Computed values

Task: estimate the r²SCAN+rVV10 result for the 57Fe Mössbauer spectrum of FeC6N6H4 in P21/c.
Answer: Fe isomer shift δ (vs. α-Fe) -0.25 mm/s, QS(Fe) 0.22 mm/s, V_zz(Fe) 1.15 ×10²¹ V/m² and EFG asymmetry parameter η at the Fe site 0.99

Q: What does r²SCAN give for monoclinic BS3Tl in Cc?
A: The E_above_hull is 7 meV per atom, the E_coh is 3.88 eV per atom, the density is 4.68 g/cm3 and the ΔH_f (incl. SOC) is -0.422 eV per atom.

Task: estimate the PET-OMAD-S (machine-learned potential) result for tetragonal CsNa2NbO4 in I-42m.
Answer: lowest optical-branch frequency at the BZ center (negative for an imaginary mode) 92.04 1/cm

Q: What does r²SCAN give for hexagonal InPdPr in P-62m?
A: The absorptive part of the interband relative permittivity at 0.5 eV is 50, the absorptive part of the interband relative permittivity at 0.75 eV is 33, the absorptive part of the interband relative permittivity at 1 eV is 28, the absorptive part of the interband relative permittivity at 1.25 eV is 25, the absorptive part of the interband relative permittivity at 1.5 eV is 18 and the absorptive part of the interband relative permittivity at 2 eV is 18.

Q: What does r²SCAN give for tetragonal AlNbRu2 in P4/mmm?
A: The unscreened Drude plasma energy is 3.85 eV, the smallest principal value of unscreened ħω_p is 2.65 eV, the ħω of the lowest plasmon is 23.55 eV, the percentage of solar radiation absorbed by an opaque slab is 47 %, the VLT (10 nm film) is 13 % and the bandwidth of hyperbolic dispersion is 0.00 eV.

Task: estimate the r²SCAN + spin-orbit coupling result for monoclinic LiN2NaO6 in C2/c.
Answer: SOC-induced valence-band spin splitting 0.00 meV, valence-band spin-splitting coefficient α 0.00 eV Å, conduction-band spin splitting 0.00 meV and coefficient α of the linear-in-k spin splitting in the conduction band 0.00 eV Å

Q: What does r²SCAN give for tetragonal HgIn2Y in P4/mmm?
A: The ħω_p is 5.67 eV, the rms band velocity at the Fermi level is 9.52 ×10⁵ m/s, the ρλ is 15.2 ×10⁻¹⁶ Ω m², the lowest plasma frequency ω_p is 5.64 eV, the maximum Drude plasma frequency is 5.74 eV and the ρλ product along the best axis is 14.4 ×10⁻¹⁶ Ω m².

Q: What does r²SCAN+rVV10 give for AlF3(01-12) deposited on Li2S(111)?
A: The W_sep is 0.30 J m⁻², the shortest film–substrate distance is 1.86 Å and the interface dipole potential is -0.13 eV.

Q: What does r²SCAN give for 4H-silicon carbide (at 600 K)?
A: The lattice thermal conductivity (k_L) is 140 W m-1 K-1, the isotopically pure κ_ph is 150 W m-1 K-1, the lattice thermal conductivity of a polycrystal with 100 nm grains is 63 W m-1 K-1, the phonon thermal diffusivity is 43 mm²/s, the constant-volume heat capacity is 3.33 MJ/(m³ K) and the heat-capacity-weighted mean anharmonic linewidth relative to frequency (%) is 0.36.

Task: estimate the r²SCAN result for monoclinic AcAl3CaO7 in P21.
Answer: E_above_hull 3 meV per atom, E_coh 6.46 eV per atom, density 4.72 g/cm3 and ΔH_f (incl. SOC) -3.435 eV per atom

Task: estimate the r²SCAN + spin-orbit coupling result for hole-type charge carriers in orthorhombic S3SnSr in Pnma (remark: The undoped crystal's own electrons and holes change the coefficient by 10 μV/K or more up to 10¹⁸ per cm³ at 900 K, and the second set's often at heavier doping and lower temperature too. Those values hang on the gap, and on giving electrons and holes the same relaxation time. r2SCAN usually makes a gap too narrow. HSE06 gives these bands a gap of 1.61 eV).
Answer: maximum PF/τ at 300 K 15 ×10¹⁰ W/(m K² s), maximum PF/τ at 600 K 28 ×10¹⁰ W/(m K² s) and maximum PF/τ at 900 K 37 ×10¹⁰ W/(m K² s)

Task: estimate the r²SCAN result for monoclinic N6PuSr3Y2 in C2/m.
Answer: calculated min. direct gap 0.61 eV and calculated E_g^SOC 0.32 eV

Task: estimate the r²SCAN result for tetragonal Al4Ir3PtY2 in P-4m2.
Answer: 3p orbital population per Al atom (occupied states) 2.1 and centroid of the occupied Al 3p PDOS (E_F = 0) -3.69 eV

Q: What does r²SCAN+U give for monoclinic CaMnO12P3Ti in Cc?
A: The centroid of the Ca-projected phonon DOS is 191 1/cm, the centroid of the Mn-projected phonon DOS is 287 1/cm, the centroid of the Ti-projected phonon DOS is 328 1/cm, the centroid of the P-projected phonon DOS is 643 1/cm and the centroid of the O-projected phonon DOS is 499 1/cm.

Task: estimate the HSE06 result for wurtzite CdS in P63mc.
Answer: volume 25.5 Å³ per atom
Experimentally, it has a volume of 25.12 Å³/atom (diffraction).

Q: What does r²SCAN+U give for trigonal Mn4O9Os2 in P-3c1?
A: The shear modulus is 58 GPa and the Young's modulus E is 154 GPa.

Q: What does r²SCAN with HSE06 band edges give for Mg_Ga in orthorhombic CuGaSSe in I212121 (in the growth that favours it most)?
A: The formation energy with the Fermi level at midgap is 0.16 eV.

Q: What does r²SCAN+rVV10 give for bilayer Mg3Si4O10(OH)2 (remark: this method failed a lab check: normal stiffness)?
A: The normal stiffness is 76.6 GPa/nm.

Q: What does r²SCAN give for orthorhombic Pd2Ta in Immm?
A: The average vacancy-set energy is 2.08 eV.

Q: What does HISS give for the (100) surface of La7Bi3N2 in Cmmm (7.7 Å film)?
A: The electron work function is 2.63 eV.

Task: estimate the r²SCAN result for AgGa2O2(PO4) in C2/c.
Answer: E_above_hull 75 meV per atom, E_coh 4.78 eV per atom and density 4.90 g/cm3

Task: estimate the r²SCAN result for ScTi2Pt2In3 in Amm2.
Answer: unscreened Drude plasma energy 3.27 eV, smallest principal value of unscreened ħω_p 2.03 eV, ħω of the lowest plasmon 12.94 eV, percentage of solar radiation absorbed by an opaque slab 41 %, VLT (10 nm film) 19 % and bandwidth of hyperbolic dispersion 0.05 eV

Task: estimate the r²SCAN with HSE06 band edges result for interstitial O in Sr4Nb2O9 in P63/m (remark: further charges may be stable).
Answer: no. of unpaired e⁻ (charge 0) 0.00, no. of unpaired e⁻ (charge -1) 1 and no. of unpaired e⁻ (charge -2) 0.00

Task: estimate the r²SCAN+rVV10 result for ZrSi2(010) deposited on TiIr3(100).
Answer: W_sep 6.71 J m⁻², shortest film–substrate distance 2.43 Å and contact potential difference 0.23 eV